Calculations on the cesium calcium bromide Cs$_{2}$Ca$_{3}$Br$_{8}$ (C2/m, No. 12) with HSE06 yield a calculated minimum direct energy gap of 5.76 eV and a calculated energy gap including spin-orbit interaction of 5.62 eV. Calculations on the cadmium mercury telluride CdHg$_{4}$Te$_{5}$ (Imm2, No. 44) with HSE06 yield a calculated VBM–CBM gap of 0.17 eV. In experiments on CdHg4Te5 (alloy, F-43m), the band gap is 0.15 eV (295 K, standard empirical value). With r2SCAN+rVV10 with HSE06 band edges, we obtain for the point defect Se$_{\mathrm{Zn}}$ in mercury zinc selenide HgZnSe$_{2}$ (Pna2$_{1}$, No. 33) a number of unpaired electrons in the +2 charge state of 0.00, a number of unpaired electrons in the +1 charge state of 1 and a number of unpaired electrons in the 0 charge state of 0.00. With r2SCAN with spin–orbit coupling, we obtain for Cs3 K1 O6 Te2 (P$\bar{3}$m1, No. 164) a bandgap (r2SCAN, SOC included) of 3.82 eV. With r2SCAN+rVV10 shifted to the HSE06 gap, we obtain for CsYTeSe (R3m) a refractive index for 589 nm light polarised normal to the c axis of 2.64 and a real part of the refractive index for E ∥ c at 589 nm of 2.50. With r2SCAN with spin–orbit coupling, we obtain for holes in C$_{3}$H$_{4}$LiN$_{7}$O (P$\bar{1}$, No. 2) a Seebeck coefficient S at T = 900 K and doping concentration 1e+18 cm⁻³ of 782 μV/K, a Seebeck coefficient S at T = 900 K and doping concentration 1e+19 cm⁻³ of 584 μV/K, a Seebeck coefficient S at T = 900 K and doping concentration 1e+20 cm⁻³ of 385 μV/K and a Seebeck coefficient S at T = 900 K and doping concentration 1e+21 cm⁻³ of 180 μV/K. Calculations on Ti7Fe4Co2 (C2/m) (at 12 GPa) with PBEsol+DMFT yield a largest long-lived d-shell local moment in the paramagnetic state of 0.310 μ_B, a largest equal-time local magnetic moment of any d shell of 1.755 μ_B and a m*/m$_{band}$ of 1.320. With HSE06, we obtain for MgIr2Sn2 (P-3m1) a bulk modulus K of 144 GPa. With r2SCAN, we obtain for the (01$\bar{1}$1) surface plane of Cu2 In1 S1 Se2 (P$\bar{3}$m1, No. 164) a work function Φ of 5.15 eV. With r2SCAN, we obtain for ZnZrRuRh intermetallic (F$\bar{4}$3m, No. 216) a D$_{calc}$ of 9.776 g/cm³, a nearest-neighbor distance averaged over all atoms of 2.709 Å, an a-axis length of 6.257 Å and an average distance from the Zn site to its 8 nearest neighbors of 2.709 Å. With r2SCAN, we obtain for Hf$_{3}$ZrIr$_{12}$ intermetallic (P4/mmm, No. 123) a calculated energy gap including spin-orbit interaction of 0.00 eV. Calculations on ZrMn$_{2}$Zn$_{3}$ intermetallic (P4/mmm, No. 123) (-3% biaxial strain in the (001) plane) with PBEsol+DMFT yield a largest long-lived d-shell local moment in the paramagnetic state of 3.314 μ_B and a largest equal-time local magnetic moment of any d shell of 3.481 μ_B. Calculations on high-temperature monoclinic CrI$_{3}$ with r2SCAN+U+rVV10 yield an abs(m$_{spin}$) on Cr (SOC) of 3.20 μ_B and a total spin magnetization with SOC of 3.02 μB per formula unit. With rVV10, we obtain for S (Cmme, No. 67) (remark: doubtful: it relaxed to a cell whose proportions differ from the given one's by over 8%; without LO-TO splitting) a highest phonon wavenumber at q = 0 (without LO–TO splitting) of 699 cm^-1. Measurements on S (orthorhombic (rhombic), Fddd) find a highest zone-centre phonon of 477 cm⁻¹ (100 K, Raman-active Ag internal mode, Raman scattering). With r2SCAN with spin–orbit coupling, we obtain for the strontium yttrium gold selenide SrYAuSe$_{3}$ (P2$_{1}$/m, No. 11) (remark: The undoped crystal's own electrons and holes change the coefficient by 10 μV/K or more up to 10¹⁹ per cm³ at 600 K and up to 10¹⁹ at 900 K, and the second set's often at heavier doping and lower temperature too. Those values, of which some even have their sign reversed, hang on the gap, and on giving electrons and holes the same relaxation time. r2SCAN usually makes a gap too narrow. HSE06 gives these bands a gap of 0.91 eV) a S$_{undoped}$(300 K) of -216 μV/K, a S$_{undoped}$(600 K) of -137 μV/K and a S$_{undoped}$(900 K) of -114 μV/K. Calculations on the (1 0 1) surface plane of Ba1 N6 (P2$_{1}$/m, No. 11) (2 N termination above N) with r2SCAN yield a filled surface-state level above E$_{v}$ of 0.43 eV and a scalar surface stress ½ Tr f (positive if tensile) of 0.0 N/m.